1. NaCl-type lanthanum monosulfide: GGA-PBEsol lattice parameter a 5.805 Å, crystal density 5.805 g/cm3, mean NN distance 2.903 Å [experimental value: a = 5.84 Å (rock-salt), density 5.75 g/cm³ (293 K)]
2. RbSb₂F₇ in C2/m, no. 12: r2SCAN meta-GGA average volume per atom 17.7 Å³ per atom [experimental value: RbSb2F7 (P21/c): volume 18.00 Å³/atom (diffraction)]
3. zinc-blende CdTe in F-43m: GGA-PBEsol average volume per atom 33.9 Å³ per atom [experimental value: volume 34.01 Å³/atom (diffraction)]
4. PtHg2 in P4/mmm: r2SCAN meta-GGA average volume per atom 22.6 Å³ per atom [experimental value: volume 21.33 Å³/atom (diffraction)]
5. Cu₂CdTiSe₄ in I4̄2m, no. 121: HSE06 with spin-orbit coupling theoretical band gap E_g 1.48 eV
6. LuAlS₃ in Pnma, no. 62: HSE06 hybrid DFT theoretical band gap E_g 3.80 eV
7. PbMg₂SnO₆ in R3, no. 146: HSE06 hybrid DFT formation energy per atom -1.84 eV/atom
8. B2 CoGa in Pm3̄m, no. 221, on the lattice of CoAl: r2SCAN meta-GGA magnetization M 0.16 μB/atom
9. RuCuAl2 in P4/mmm: GGA-PBE average volume per atom 13.5 Å³ per atom
10. Cu₅SnSb₃ in Imm2, no. 44: r²SCAN+rVV10 solar-weighted absorptance of a planar surface 23 %, plasmonic figure of merit −ε′/ε″ at 633 nm 1.14, reflectance at 633 nm 77 %, visible light transmittance of a film 10 nm thick 23 %, 633 nm reflectivity contrast between light polarizations 2 points, mean imaginary relative permittivity ε″ due to interband transitions in the 800–2500 nm range 69.7
11. antifluorite Mg2Sn in Fm-3m: GGA-PBE formation energy per atom -0.19 eV/atom [experimental value: formation enthalpy -80.6 kJ/mol, or -0.278 eV/atom]
12. ReMoO₆ in P42₁2, no. 90: GGA-PBEsol formation energy per atom -1.82 eV/atom